DFT results

We ran DFT (r2SCAN) on Zr4MoZn3 (space group P4/mmm) and found that its elastic tensor component C<sub>11</sub> is 178 GPa, its elastic tensor component C<sub>12</sub> is 99.0 GPa, its elastic tensor component C<sub>13</sub> is 93.4 GPa, its elastic tensor component C<sub>33</sub> is 148 GPa, its elastic tensor component C<sub>44</sub> is 47.8 GPa and its elastic tensor component C<sub>66</sub> is 66.7 GPa.
We ran a learned potential, on slabs that it relaxed and DFT didn't on SrAu (space group Cmcm) and found that its mean surface energy γ of the equilibrium morphology (slabs relaxed by ML force field, not by DFT) is 0.69 J/m^2, its fractional contribution of the dominant facet family to the Wulff surface area, using MLFF-relaxed rather than DFT-relaxed slabs is 45 %, its Wulff shape flatness (MLIP-relaxed slabs, no DFT relaxation) is 1.12, its Wulff shape elongation (MLIP-relaxed slabs, no DFT relaxation) is 1.04 and its Wulff particle sphericity Ψ (surface slabs relaxed by a machine-learning force field, not DFT) is 0.92.
We ran DFT-PBEsol on ScAl<sub>6</sub>GaN<sub>8</sub> (space group No. 156) (ε_[0001] = +1.2%, uniaxial) and found that its threshold energy for strong absorption (10 per micrometer) is 3.827 eV, its reflectivity at 589 nm is 17.07 %, its refractive index at a wavelength of 589 nm is 2.408, its extinction coefficient κ (λ = 589 nm) is 0.000, its refractive index at a wavelength of 193 nm is 2.832 and its extinction coefficient κ (λ = 193 nm) is 1.314.
We ran DFT (r2SCAN) on Pb<sub>6</sub>B<sub>10</sub>O<sub>21</sub> (space group No. 2) and found that its O 2p electron count per atom (filled states) is 4.9 and its oxygen 2p band centre (filled states only, valence band top at zero) is -3.53 eV.
We ran DFT (r2SCAN) on wurtzite CdTe (space group No. 186) and found that its cell volume per atom is 35.3 Å³/atom. Experimentally, CdTe (F-43m) has a volume of 34.01 Å³/atom (diffraction).
We ran DFT-PBEsol on Tl<sub>2</sub>In<sub>2</sub>Br<sub>5</sub>Cl (space group No. 1) and found that its cell volume per atom is 34.6 Å³/atom.
We ran r²SCAN shifted to the HSE06 gap on RbPt(SO<sub>4</sub>)<sub>2</sub> (space group No. 2) and found that its calculated onset–gap separation (E<sub>onset</sub> − E<sub>gap</sub>) is 0.09 eV, its energy at which direct absorption first reaches 10 per micrometre is 2.05 eV and its ideal solar conversion efficiency of a 0.5 micron thick PV cell without phonon-assisted absorption is 25.2 %.
When Ba<sub>2</sub>SrPt<sub>2</sub> (space group No. 127) is calculated with DFT (r2SCAN), the intensity reflection coefficient at 450 nm is 40 %, the intensity reflection coefficient at 550 nm is 36 %, the intensity reflection coefficient at 633 nm is 35 % and the intensity reflection coefficient at 650 nm is 35 %.
We ran hybrid DFT (HSE06) on Mo3Ir (space group Pm-3n) (+2% uniaxial strain along [111], other dimensions held) and found that its electronic DOS in a window of about ±0.2 eV centered on the Fermi energy is 0.839 states/eV per atom, its strain energy is 7.950 meV/atom and its longitudinal stress in uniaxial tension (+) or compression (−) is 8.156 GPa.
When Y2ZrS5 (space group Cmcm) is calculated with r²SCAN+rVV10, the E<sub>hull</sub> is 120 meV/atom, the energy of cohesion is 5.85 eV atom⁻¹ and the crystal density is 3.32 g/cc.
We ran optB88-vdW on the (110) SrH<sub>4</sub>N<sub>2</sub> surface (space group No. 141) (slab thickness = 9.6 Å) and found that its calculated E<sub>gap</sub> is 2.28 eV.
When TlIn2UCl8 (space group P2/m) is calculated with r²SCAN+rVV10, the magnitude of the U spin magnetic moment with spin-orbit coupling is 1.05 μB and the total spin magnetization with SOC is 0.93 μB per formula unit.
When Ti4CSb (space group C2/c) is calculated with DFT (r2SCAN), the Sb 5p electron count per atom (filled states) is 3.7 and the centroid of the occupied Sb 5p PDOS (E<sub>F</sub> = 0) is -3.82 eV.
When P63/mmc Dy(10-11) on P63/mmc Zr2N2S(10-10), fit 2 is calculated with r²SCAN+rVV10 (remark: this method failed a lab check: work of separation), the W<sub>sep</sub> is 2.29 J/m^2.
We ran DFT (r2SCAN) on Sr2Bi2O2Se3 (space group C2/m) (at 300 K) and found that its median group velocity of heat-carrying phonons along the direction of highest thermal conductivity is 1.3 km/s and its median lifetime of heat-carrying phonons along the direction of highest thermal conductivity is 3.8 ps.
When CuZnPu<sub>2</sub>O<sub>8</sub> (space group No. 65) is calculated with hybrid DFT (HSE06), the calculated min. direct gap is 2.32 eV.
We ran DFT (r2SCAN) on CdZn<sub>6</sub>S<sub>7</sub> (space group No. 160) and found that its lattice constant a is 3.850 Å, its unit-cell parameter c is 66.51 Å, its crystal density is 4.254 g/cc and its nearest-neighbor distance averaged over all atoms is 2.342 Å.
We ran DFT (r2SCAN) on Ba<sub>5</sub>Sr<sub>2</sub>In<sub>5</sub> (space group No. 166) and found that its orbital-resolved DOS at E<sub>F</sub> for Ba 5d (eV⁻¹ per Ba atom) is 0.52, its orbital-resolved DOS at E<sub>F</sub> for Sr 4d (eV⁻¹ per Sr atom) is 0.64, its orbital-resolved DOS at E<sub>F</sub> for In 5s (eV⁻¹ per In atom) is 0.037 and its orbital-resolved DOS at E<sub>F</sub> for In 5p (eV⁻¹ per In atom) is 0.69.
We ran hybrid DFT (HSE06) on Rb2K2RhO4 (space group C2/m) and found that its calculated E<sub>gap</sub> is 2.57 eV.
When CrB-type ScSi is calculated with DFT (r2SCAN), the crystal density is 3.36 g/cc, the signed distance to the hull of all other phases (positive above) is -79 meV/atom, the energy of cohesion is 5.21 eV atom⁻¹ and the D(E<sub>F</sub>) is 0.49 per eV per atom. Experimentally, it has a density of 3.363 g/cm³ (X-ray).
We ran r²SCAN with HSE06 band edges on substitutional Be on the B site (BeB) in Tm<sub>4</sub>O<sub>4</sub>(BO<sub>3</sub>)Cl (space group No. 14) (remark: 4f levels left out) and found that its donor level (0/+) above E<sub>v</sub> is 0.65 eV, its donor ionization energy (0/+) is 5.88 eV, its acceptor ionization energy (-/0) is 1.15 eV and its acceptor level (-/0) below E<sub>c</sub> is 5.38 eV.
We ran hybrid DFT (HSE06) on FeO (space group No. 15) (remark: without scattering by spins) and found that its a-axis lattice thermal conductivity at room temperature (BTE, HSE06) is 8.09 W m⁻¹ K⁻¹, its lattice thermal conductivity along the b axis at room temperature from the Boltzmann transport equation with HSE06 is 8.96 W m⁻¹ K⁻¹, its phonon thermal conductivity along c at room temperature from Boltzmann transport calculations with the HSE06 hybrid functional is 6.37 W m⁻¹ K⁻¹, its orientation-averaged phonon thermal conductivity at room temperature excluding phonon-isotope scattering (BTE with the HSE06 hybrid functional) is 8.17 W m⁻¹ K⁻¹ and its lattice thermal conductivity along the most conductive direction at room temperature from the Boltzmann transport equation with HSE06 is 9.40 W m⁻¹ K⁻¹. Experimentally, FeO (Fm-3m) has a thermal conductivity of 2.3 W/(m K) (polycrystal, 298 K, laser flash).
When Na3Eu3GaSb4 (space group P63mc) is calculated with r²SCAN+rVV10, the magnetisation μ<sub>0M</sub> is 0.72 T and the spin polarisation P(E<sub>F</sub>) is 88 %.
We ran DFT (r2SCAN) on 4H-BaRuO3 (space group P63/mmc) and found that its Ba root mean square displacement (1D RMSD) at 298 K is 0.093 Å, its Ru root mean square displacement (1D RMSD) at 298 K is 0.060 Å and its O root mean square displacement (1D RMSD) at 298 K is 0.088 Å.